Computed values

compound  symmetry  functional  remark  result  experimental value
MoNi14Rh  Amm2  r²SCAN  -  Mo-4d N(EF) per eV per Mo atom 1.08; Ni-3d N(EF) per eV per Ni atom 1.10; Rh-4d N(EF) per eV per Rh atom 0.59  -
Rb3SeF7  P4/mbm  r²SCAN  -  G 12.1 GPa; Young's modulus (Y) 31.7 GPa; Poisson ratio 0.31; ρ 3.89 g cm⁻³; modulus of hydrostatic compression 27.7 GPa; universal anisotropy 2.7  -
hauerite (MnS2)  Pa-3  r²SCAN  -  m_spin(Mn) 4.28 μ_B  ordered moment = 5 μB (for Mn, 4.2 K)
UZrRh6  P4/mmm  r²SCAN  -  interband contribution to ε2 at 3 eV 30; interband contribution to ε2 at 5 eV 14  -
Tl2CuRhBr6  Fm-3m  r²SCAN+rVV10 shifted to the HSE06 gap  -  direct absorption coefficient at 589 nm 9.1 per μm; ideal solar cell efficiency η (thickness L = 0.5 μm, direct absorption) 13.2 %  -
amorphous Se-As-Ge-Te (27 at.% As, 15 at.% Ge and 15 at.% Te, balance Se)  -  r²SCAN+rVV10  a learned potential made the glass; this method failed its lab check; its conductivities tend to be low  vibrational thermal conductivity at 600 K in the Allen–Feldman model 0.135 W/m-K  -
polar orthorhombic zirconium oxide  -  HSE  -  volume per atom 11 A^3/atom  volume = 11.28 Å³/atom (diffraction)
digallium pentatelluride (Ga2Te5)  I4/m  r²SCAN  -  modulus of rigidity (Hill average) 17.88 GPa; E_VRH 40.74 GPa; elastic stiffness coefficient c11 41.64 GPa; elastic stiffness coefficient c12 -3.38 GPa; elastic stiffness coefficient c13 9.39 GPa  -
KEu(NH2)4  C2/c  r²SCAN  -  me* at 14° from c 5.1 mₑ; electron effective mass m* along a direction tilted 14° from the reciprocal axis a* 22 mₑ  -
Ag2BaSnSe4(100) [I222]/AgCuS(110) [Cmcm] interface  -  r²SCAN+rVV10 with HSE06 band edges  -  valence band lineup (Ag2BaSnSe4 measured from AgCuS) 0.0839 eV; conduction band lineup (Ag2BaSnSe4 measured from AgCuS) -0.172 eV  -
Rh14IrZn  Amm2  r²SCAN  -  volume per atom 14 A^3/atom  -
ferric niobate (FeNbO4)  C2/m  r²SCAN+U  -  stiffness matrix element C44 44.2 GPa; stiffness matrix element C55 48.6 GPa; stiffness matrix element C66 50.6 GPa; stiffness matrix element C15 -2.4 GPa; stiffness matrix element C25 -6.2 GPa; stiffness matrix element C35 6.5 GPa  -